Q: What does DFT-HSE06 give for Sr3Ga2N4 (C2/c, #15)?
A: The calculated VBM–CBM gap is 2.7 eV.

Q: What does DFT-HSE06 give for CdInBr2F (P2_1/m, #11)?
A: The calculated VBM–CBM gap is 3.1 eV.

Task: estimate the DFT-HSE06 result for In5AlP4As2 (P3m1) (+0.8% biaxial strain in the (0001) plane).
Answer: calculated VBM–CBM gap 1.2 eV

Q: What does r2SCAN+rVV10 give for TlOsCl5 (P-1)?
A: The calculated VBM–CBM gap is 0.4 eV.

Q: What does DFT (LDA) give for Ti6AuAs2 (P-62m, #189)?
A: The calculated VBM–CBM gap is 0.0 eV.

Task: estimate the PBEsol+DMFT result for GeCoSi (Pnma).
Answer: calculated VBM–CBM gap 0.0 eV

Task: estimate the DFT-PBEsol result for Sb4In2Se7SCl2 (P1, #1).
Answer: calculated VBM–CBM gap 0.8 eV

Task: estimate the DFT-r2SCAN result for LiAg(NO3)2 (C2/c, #15).
Answer: calculated VBM–CBM gap 2.2 eV

Task: estimate the DFT-r2SCAN result for Au3NbTe4 (P-43m, #215) (ε_biax = -2% in the (110) plane).
Answer: calculated VBM–CBM gap 1.1 eV

Q: What does DFT-HSE06 give for IrPdCuAl (F-43m, #216) (under uniaxial strain of +1% in the [110] direction, other dimensions fixed)?
A: The calculated VBM–CBM gap is 0.0 eV.

Task: estimate the DFT-HSE06 result for tetragonal LaVO4 (I4_1/amd, #141).
Answer: calculated VBM–CBM gap 4.7 eV
Experiment gives LaVO4 (monoclinic monazite, P21/c) a band gap of 3.4 eV (powder, 300 K, diffuse reflectance).

Task: estimate the HISS+SOC result for InAlAsSb (Pmm2) (+2.4% uniaxial strain along [010], other dimensions held).
Answer: calculated VBM–CBM gap 0.9 eV

Task: estimate the DFT-HSE06 result for TiTaP (Pmmn, #59).
Answer: calculated VBM–CBM gap 0.0 eV

Task: estimate the DFT-HSE06 result for La4SiTe2S (P2/m, #10).
Answer: calculated VBM–CBM gap 0.0 eV

Q: What does DFT-r2SCAN give for ZnGaPO (Pca2_1, #29)?
A: The calculated VBM–CBM gap is 1.4 eV.

Q: What does DFT-HSE06 give for Ca3ZnO4 (Pmn2_1, #31)?
A: The calculated VBM–CBM gap is 4.0 eV.

Q: What does DFT-HSE06 give for ZnPtTeO6 (P4_2nm, #102)?
A: The calculated VBM–CBM gap is 2.2 eV.

Q: What does DFT-HSE06 give for Mg2ZnO3 (Immm, #71)?
A: The calculated VBM–CBM gap is 4.7 eV.

Task: estimate the HSE12 result for Cs2PoI6 (Fm-3m, #225) (ε_biax = +1.5% in the (110) plane).
Answer: calculated VBM–CBM gap 2.6 eV

Task: estimate the DFT-HSE06 result for BaYF6 (P-1, #2).
Answer: calculated VBM–CBM gap 2.7 eV

Q: What does evGW0@r2SCAN give for KInCl3 (R3) (-0.5% biaxial strain in the (0001) plane)?
A: The calculated VBM–CBM gap is 4.5 eV.

Q: What does r2SCAN+rVV10 give for Li3Pu2Br8 (P-1)?
A: The calculated VBM–CBM gap is 0.1 eV.

Q: What does DFT-HSE06 give for Na2PbTcCl8 (P2/m)?
A: The calculated VBM–CBM gap is 1.8 eV.

Q: What does DFT-HSE06 give for Sr2IrO4 (P2/m, #10) (remark: doubtful)?
A: The calculated VBM–CBM gap is 1.3 eV.
As measured, Sr2IrO4 (layered perovskite, K2NiF4 type, I41/acd) has a band gap of 0.7 eV (77 K, scanning tunnelling spectroscopy).